First-principles data

crystal  symmetry  case  method  remark  result  lab value
monoclinic GeSiSe3  C2/m  -  r2SCAN+SOC  The undoped crystal's own electrons and holes change the coefficient by 10 μV/K or more up to 10¹⁸ per cm³ at 900 K, and the second set's often at heavier doping and lower temperature too. Those values hang on the gap, and on giving electrons and holes the same relaxation time. r2SCAN usually makes a gap too narrow. HSE06 gives these bands a gap of 1.55 eV  Seebeck coefficient S of the undoped material at 600 K -401 μV K⁻¹; Seebeck coefficient S of the undoped material at 900 K -286 μV K⁻¹  -
orthorhombic Ba2PtSn3  Pmm2  -  DFT-r2SCAN  -  theoretical band-gap energy 0.00 eV  -
orthorhombic PtSbS  Pca2_1  -  DFT-r2SCAN  -  density of states at the Fermi level 0.23 per eV per atom  -
orthorhombic Ni5RuPt6  Immm  -  DFT-r2SCAN  -  formation enthalpy -0.09 eV/atom  -
rhombohedral Ba4ZrO6  R-3c  at 600 K  DFT-r2SCAN  -  median phonon mean free path for heat conduction 5.1 nm; median group velocity of heat-carrying phonons 2.2 km s⁻¹; median phonon lifetime (heat-carrying modes) 2.7 ps  -
RbLuSe2(0001) (R-3m) grown on RbHoSe2(0001) (R-3m), coincidence cell 2  -  -  r2SCAN+rVV10  -  work of separation per unit area 1.19 J m⁻²; minimum interfacial distance 3.40 Å; interfacial dipole shift 0.0175 eV  -
monoclinic zirconium digermanide  P2_1/m  -  DFT-PBEsol  -  average volume per atom 17.8 A^3/atom  ZrGe2 (Cmcm): volume = 17.78 Å³/atom (diffraction)
triclinic Ba2InSn8  P-1  -  DFT-r2SCAN  -  intraband plasma frequency 2.48 eV; r.m.s. Fermi speed 4.63 ×10⁵ m/s; λ × ρ0 41.2 ×10⁻¹⁶ Ω m²; ωp,min 2.09 eV; ħω_p (max) 2.94 eV; product of bulk resistivity and mean free path (ρ0λ) along the optimal axis 31.7 ×10⁻¹⁶ Ω m²  -
Mo2O5F2  Fmm2  -  DFT-r2SCAN  -  formation enthalpy -2.26 eV/atom  -
tetragonal YSc4Cu5  P4/mmm  -  DFT-r2SCAN  -  Sc–Cu nearest-neighbor distance 2.76 Å; Y–Cu nearest-neighbor distance 3.01 Å  -
orthorhombic La3Zn3Sn2  Cmcm  -  DFT-r2SCAN  -  ⟨ε2^inter⟩ (800–2500 nm) 25  -
CaPaNb2O8  I-4  -  DFT-HSE06  -  largest absolute integrated magnetization in any Pa atomic sphere 0.82 μB  -